formula & symmetry & system & functional & remark & theoretical band gap [eV] & observed \\
\hline
WMoO5 & Amm2 & at 2 GPa & HSE & - & 0.0 & - \\
CsCu2P & I41/amd & - & HSE & - & 1.7 & - \\
Cd2ZnSSe2 & P3m1 & - & optPBE-vdW & - & 0.7 & - \\
BaBiBSe4 & C2/m & - & HSE & - & 1.9 & - \\
Rb3Ti3O(PO4)3(P2O7) & Pca21 & on the r2SCAN structure & r2SCAN0 & - & 5.4 & band gap 3.54 eV (orthorhombic, UV-Vis diffuse reflectance) \\
Ba3BrCl5 & Amm2 & - & MS2 & - & 4.9 & - \\
SbI3Br2Cl6 & P-1 & - & DD-RSH-CAM & - & 3.1 & - \\
Cr2SbTe6 & P-31m & (11-20) surface, 3.5 Å film & PBEsol+DMFT & not the ground state & 0.0 & - \\
ScInSi2O7 & Imma & -3% biaxial strain in the (001) plane & HSE12s & - & 5.1 & - \\
tetradymite (Bi2Te2S) & R-3m & - & HSE & - & 0.8 & band gap 0.22 eV (polycrystal, from the Seebeck coefficient against temperature) \\
AlB4P3As2 & R3m & at 1.5 GPa & HSE & - & 0.9 & - \\
PtC10N2H8Cl2F2 & P-1 & - & HSE & - & 3.7 & - \\
tungstenite (WS2) & P63/mmc & - & r2SCAN+rVV10 & - & 1.2 & band gap 1.4 eV (2H, bulk, indirect) \\
CsPdRu2O8 & C2/m & - & HSE & - & 1.1 & - \\
Fe5O3F7 & C2 & - & r2SCAN+U & - & 1.0 & - \\
CrPd3Au & C2/c & (110) facet, 8.6 Å film & HSE & not the ground state & 0.0 & - \\
PdSi2 & C2/m & - & MS-B86bl & - & 0.0 & - \\
RbCuCo2Br8 & P-3 & - & HSE & - & 0.4 & - \\
Zn3Sb2Se6 & I-43m & - & HSE & - & 2.8 & - \\
tetragonal SrZrO3 & I4/mcm & - & evGW0@r2SCAN & - & 5.8 & - \\
cubic KTaO3 & - & - & revPBE+D3 & - & 2.2 & band gap 3.5 eV (n-type) \\
Ce2PrSmN4 & P2/m & - & HSE & 4f levels left out & 0.0 & - \\
Cs2Pt(CN)4Cl2 & C2/c & - & HSE & - & 4.2 & - \\
MgInTiS4 & Imma & - & HSE & - & 1.6 & - \\
Cu6CoO8 & Fm-3m & - & HSE & - & 0.3 & - \\
Na2NpSe3 & C2/m & - & HSE & - & 2.3 & - \\
Zn2P2O7 & P-1 & - & HSE & - & 6.0 & - \\
KAuBr2 & R-3m & - & HSE & - & 4.4 & - \\
GdScO3 & P63cm & - & HSE & - & 4.8 & - \\
CdC4O4·2H2O & P21/c & - & HSE & - & 4.1 & - \\
Sr5Pd4 & C2/m & - & r²SCAN & - & 0.0 & - \\
K2NaRuF6 & P21/c & - & HSE & - & 2.7 & - \\